Task: estimate the r2SCAN+U result for ferberite (iron(II) tungstate).
Answer: largest on-site spin moment (sphere-integrated) 3.45 Bohr magnetons
In the lab, it shows an ordered moment of 4.75 μB (for Fe, at 30 K, by neutron diffraction, on a powder).

Q: What does r2SCAN+rVV10 give for TlAgPaTe3 [Cmcm]?
A: The largest on-site spin moment (sphere-integrated) is 1.08 Bohr magnetons.